TiZrSnS6 (R3), on the lattice of TiVSnS6 | BEEF-vdW | computed minimum direct band gap 0.928 eV
orthorhombic Si3GeC2 (#36), ε_[100] = -0.5%, uniaxial | SCAN+rVV10 | computed minimum direct band gap 1.657 eV
rhombohedral CaLa2SiO6 (#148) | HSE06 | computed minimum direct band gap 6.502 eV | Voigt–Reuss–Hill shear modulus 59.51 GPa | modulus of elasticity (Hill average) 158.2 GPa | C11 258.5 GPa | C12 103.2 GPa | C13 98.77 GPa
Rb2SiSb2 (Ibam), +1% biaxial strain in the (010) plane | DD-r2SCANH | computed minimum direct band gap 1.772 eV
tetragonal Ba4BiTe2I (#139) | PBE0+SOC | computed minimum direct band gap 1.228 eV
monoclinic Mg2Zr3O8 (#12) | r2SCAN | computed minimum direct band gap 4.535 eV
Rb3Cd2Cl7 (I4/mmm) | HISS+SOC | computed minimum direct band gap 5.194 eV | Voigt–Reuss–Hill shear modulus 10.80 GPa | modulus of elasticity (Hill average) 28.37 GPa | C11 48.48 GPa | C12 12.69 GPa | C13 15.67 GPa
orthorhombic Ca2BiInS5 (#36), at 6 gigapascals | HSE06 | computed minimum direct band gap 2.790 eV
monoclinic Li2Ga2SeTe3 (#5) | vdW-DF-cx | computed minimum direct band gap 1.628 eV
monoclinic MgCdTe2 (#8) | HSE03 | computed minimum direct band gap 2.131 eV
tetragonal GaBP2 (#115) | PBEsol | computed minimum direct band gap 0.620 eV
monoclinic InGa4N5 (#8) | HSE06 | computed minimum direct band gap 2.260 eV [experiment: InGa4N5 (alloy, P63mc): band gap = 2.66 eV (film, 45 nm, band-edge photoluminescence peak)]
hexagonal Ca4N2ClI (#187), ε_[11-20] = -3%, uniaxial | evGW@r2SCAN | computed minimum direct band gap 4.158 eV
monoclinic Li2HfZr3N6 (#8), at 6 gigapascals | DSH | computed minimum direct band gap 3.078 eV
Al5P2AsSb2 (Imm2), at 6 GPa | HSE06 | computed minimum direct band gap 1.468 eV
tetragonal MgTl2SiSe4 (#121), (001)-plane biaxial strain: +2%, cell clamped out of plane | HSE06 | computed minimum direct band gap 1.370 eV | strain-induced change in total energy 3.630 meV atom⁻¹ | average in-plane stress (σ_xx + σ_yy)/2 (tensile > 0) 1.018 GPa
cubic Sr3AsCl3 (#221) | HSE06 | computed minimum direct band gap 2.456 eV
InGa2Al3N6 (P3m1) | HSE06 | computed minimum direct band gap 2.594 eV
BaMgPH (P63mc) | HISS | computed minimum direct band gap 2.633 eV
rhombohedral magnesium metastannate (MgSnO3) (#167) | DSH | computed minimum direct band gap 5.224 eV
SrMg3S4 (Cmmm) | HSE06 | computed minimum direct band gap 3.441 eV
YAlO2S (P4mm) | HISS | computed minimum direct band gap 5.406 eV | Voigt–Reuss–Hill shear modulus 77.35 GPa | modulus of elasticity (Hill average) 194.8 GPa | C11 268.6 GPa | C12 117.1 GPa | C13 67.72 GPa
orthorhombic InGa2AlAs4 (#38), ε_[100] = -2%, uniaxial | PBEsol | computed minimum direct band gap 0.249 eV
beta-tungsten disilicide, ε_[1-100] = -0.5%, uniaxial | TASK | computed minimum direct band gap 0.933 eV
tetragonal Sr4ZnO5 (#139) | r2SCAN0+SOC | computed minimum direct band gap 4.960 eV
strontium hexafluorotitanate (SrTiF6), (110)-oriented film, approximately 9 Å thick, indexed in the ordered unit cell, with H on the outermost F sites | HSE06 | computed minimum direct band gap 0.970 eV | highest spin magnetic moment among all atomic sites 0.000 μ_B
Na3ClI2 (Imm2) | HSE06 | computed minimum direct band gap 4.661 eV
orthorhombic Ga2Al3As3Sb2 (#44), (001)-plane biaxial strain: +1.5% | DSH | computed minimum direct band gap 1.470 eV
rhombohedral SrSb2HfO6 (#146) | HSE06 | computed minimum direct band gap 4.782 eV
LuNbO4 (C2/m), on the lattice of GaNbO4 | r2SCAN | computed minimum direct band gap 3.888 eV
orthorhombic dicopper tin trisulfide (Cu2SnS3) (#44), (001)-plane biaxial strain: +2%, cell clamped out of plane | HISS (remark: doubtful) | computed minimum direct band gap 1.068 eV
triclinic C10H4N2S2 (#2), (010)-plane biaxial strain: +1% | DD-r2SCANH | computed minimum direct band gap 4.069 eV